Compound & Symmetry & measured & Theory & Result \\
\hline
AlGd & Pbcm, no. 57 & density 6.374 g/cm³ (rhombic, X-ray density) & r2SCAN & shear modulus 42.1 GPa; elastic modulus (E) 103 GPa; negative ratio of transverse to axial strain 0.23; mass per unit volume 6.33 g/cm^3; inverse volume compressibility 62.2 GPa; universal elastic anisotropy index 0.07 \\
BiY$_{4}$Sb$_{3}$ & P6$_{3}$/mmc, no. 194 & - & r2SCAN & shear modulus 38 GPa; elastic modulus (E) 96 GPa \\
ThBN & Cmcm & - & r2SCAN & shear modulus 123 GPa; elastic modulus (E) 305 GPa \\
Sn$_{4}$RhS$_{8}$ & R-3m, no. 166 & - & r2SCAN & shear modulus 35.5 GPa; elastic modulus (E) 88.1 GPa; negative ratio of transverse to axial strain 0.24; mass per unit volume 4.79 g/cm^3; inverse volume compressibility 56.4 GPa; universal elastic anisotropy index 0.03 \\
CoZr$_{3}$ & Cmcm, no. 63 & - & r2SCAN & shear modulus 39 GPa; elastic modulus (E) 105 GPa \\
YBS$_{3}$ & P2$_{1}$/c, no. 14 & - & r2SCAN & shear modulus 31.3 GPa; elastic modulus (E) 80.0 GPa; negative ratio of transverse to axial strain 0.28; mass per unit volume 3.36 g/cm^3; inverse volume compressibility 59.6 GPa; universal elastic anisotropy index 0.55 \\
V$_{2}$NiCl$_{6}$ & C2/m, no. 12 & - & r²SCAN+U & shear modulus 11 GPa; elastic modulus (E) 27 GPa \\
In$_{2}$Pd$_{3}$Zr & P4/mmm, no. 123 & - & r2SCAN & shear modulus 40.6 GPa; elastic modulus (E) 110 GPa; negative ratio of transverse to axial strain 0.36; mass per unit volume 9.80 g/cm^3; inverse volume compressibility 129 GPa; universal elastic anisotropy index 0.78 \\
Cu3Ag & Pmma & - & r2SCAN & shear modulus 43.7 GPa; elastic modulus (E) 119 GPa; negative ratio of transverse to axial strain 0.36; mass per unit volume 9.58 g/cm^3; inverse volume compressibility 142 GPa; universal elastic anisotropy index 1.6 \\
ordered Hf$_{0.2}$Ti$_{0.8}$In & P4/mmm, no. 123 & - & r2SCAN & shear modulus 58.3 GPa; elastic modulus (E) 145 GPa; negative ratio of transverse to axial strain 0.25; mass per unit volume 7.97 g/cm^3; inverse volume compressibility 95.3 GPa; universal elastic anisotropy index 0.63 \\
Mn5Al4Bi & P4/nmm & - & r2SCAN & shear modulus 31 GPa; elastic modulus (E) 78 GPa \\
Ti$_{6}$Ge$_{5}$ & Ibam, no. 72 & - & LDA & shear modulus 98 GPa; elastic modulus (E) 242 GPa \\
RuMo$_{5}$V$_{6}$ & Immm, no. 71 & - & r2SCAN & shear modulus 95.7 GPa; elastic modulus (E) 254 GPa; negative ratio of transverse to axial strain 0.33; mass per unit volume 8.69 g/cm^3; inverse volume compressibility 245 GPa; universal elastic anisotropy index 0.60 \\
VMg$_{2}$Cu$_{3}$O$_{6}$ & C2/m, no. 12 & - & r²SCAN+rVV10 & shear modulus 57 GPa; elastic modulus (E) 151 GPa \\
Bi$_{2}$Ca$_{4}$Te & I-42d, no. 122 & - & r²SCAN+rVV10 & shear modulus 24.3 GPa; elastic modulus (E) 60.5 GPa; negative ratio of transverse to axial strain 0.24; mass per unit volume 5.38 g/cm^3; inverse volume compressibility 39.4 GPa; universal elastic anisotropy index 0.19 \\
chromium(III) sulfide & P-31c, no. 163 & density 3.87 g/cm³ (hexagonal) & r2SCAN & shear modulus 55.1 GPa; elastic modulus (E) 132 GPa; negative ratio of transverse to axial strain 0.20; mass per unit volume 3.85 g/cm^3; inverse volume compressibility 74.0 GPa; universal elastic anisotropy index 0.11 \\
PtLaGe$_{3}$ & I4mm, no. 107 & - & r2SCAN & shear modulus 42.8 GPa; elastic modulus (E) 113 GPa; negative ratio of transverse to axial strain 0.32; mass per unit volume 9.03 g/cm^3; inverse volume compressibility 105 GPa; universal elastic anisotropy index 0.04 \\
W$_{4}$Ta$_{5}$ & I4/mmm, no. 139 & - & r2SCAN & shear modulus 68.9 GPa; elastic modulus (E) 189 GPa; negative ratio of transverse to axial strain 0.37; mass per unit volume 17.9 g/cm^3; inverse volume compressibility 248 GPa; universal elastic anisotropy index 0.08 \\
YPd2Si & Pnma & - & r2SCAN & shear modulus 51.9 GPa; elastic modulus (E) 138 GPa; negative ratio of transverse to axial strain 0.33; mass per unit volume 7.82 g/cm^3; inverse volume compressibility 135 GPa; universal elastic anisotropy index 0.17 \\
CuEu$_{2}$KS$_{6}$ & Fddd, no. 70 & - & r2SCAN & shear modulus 14.3 GPa; elastic modulus (E) 36.1 GPa; negative ratio of transverse to axial strain 0.27; mass per unit volume 4.12 g/cm^3; inverse volume compressibility 25.3 GPa; universal elastic anisotropy index 1.5 \\
HfZr2Al & P4/mmm & - & r2SCAN & shear modulus 62.0 GPa; elastic modulus (E) 156 GPa; negative ratio of transverse to axial strain 0.25; mass per unit volume 7.78 g/cm^3; inverse volume compressibility 106 GPa; universal elastic anisotropy index 0.63 \\
ZrGe2O6 & P-31m & - & r2SCAN & shear modulus 126 GPa; elastic modulus (E) 321 GPa \\
Cu3Au-type Mn$_{3}$Ge & - & Mn3Ge (hexagonal kagome, antiferromagnetic, P63/mmc): bulk modulus 65.9 GPa (single crystal, 300 K, resonant ultrasound spectroscopy) & r2SCAN & shear modulus 67.6 GPa; elastic modulus (E) 160 GPa; negative ratio of transverse to axial strain 0.18; mass per unit volume 7.14 g/cm^3; inverse volume compressibility 83.8 GPa; universal elastic anisotropy index 0.33 \\
CrTa$_{2}$Si$_{6}$ & C222, no. 21 & - & r2SCAN & shear modulus 151 GPa; elastic modulus (E) 354 GPa; negative ratio of transverse to axial strain 0.17; mass per unit volume 7.84 g/cm^3; inverse volume compressibility 178 GPa; universal elastic anisotropy index 0.07 \\
Ti4SnC2Sb & P-6m2 & - & r2SCAN & shear modulus 80.7 GPa; elastic modulus (E) 204 GPa; negative ratio of transverse to axial strain 0.27; mass per unit volume 6.35 g/cm^3; inverse volume compressibility 145 GPa; universal elastic anisotropy index 0.25 \\
CuZr4Se8 & F-43m & - & r2SCAN & shear modulus 25.7 GPa; elastic modulus (E) 66.9 GPa; negative ratio of transverse to axial strain 0.30; mass per unit volume 5.47 g/cm^3; inverse volume compressibility 56.7 GPa; universal elastic anisotropy index 0.24 \\
FeIr & Cm & - & r2SCAN & shear modulus 108 GPa; elastic modulus (E) 280 GPa; negative ratio of transverse to axial strain 0.30; mass per unit volume 15.5 g/cm^3; inverse volume compressibility 235 GPa; universal elastic anisotropy index 0.20 \\
Nb2PtSe2S4 & C2/m & - & r²SCAN+rVV10 & shear modulus 25.8 GPa; elastic modulus (E) 64.9 GPa; negative ratio of transverse to axial strain 0.26; mass per unit volume 6.06 g/cm^3; inverse volume compressibility 34.5 GPa; universal elastic anisotropy index 3.5 \\
Sc$_{2}$KF$_{7}$ & Cmmm, no. 65 & - & r2SCAN & shear modulus 38 GPa; elastic modulus (E) 99 GPa \\
AlNiGd$_{3}$O$_{7}$ & P6$_{3}$, no. 173 & - & r2SCAN & shear modulus 74 GPa; elastic modulus (E) 185 GPa \\
Cr$_{8}$Mn$_{3}$CuSe$_{16}$ & R3m, no. 160 & - & r2SCAN & shear modulus 27.1 GPa; elastic modulus (E) 72.7 GPa; negative ratio of transverse to axial strain 0.34; mass per unit volume 5.34 g/cm^3; inverse volume compressibility 75.7 GPa; universal elastic anisotropy index 0.11 \\
Y2PdAuGa4 & Amm2 & - & r2SCAN & shear modulus 60.5 GPa; elastic modulus (E) 152 GPa; negative ratio of transverse to axial strain 0.26; mass per unit volume 8.47 g/cm^3; inverse volume compressibility 104 GPa; universal elastic anisotropy index 0.32 \\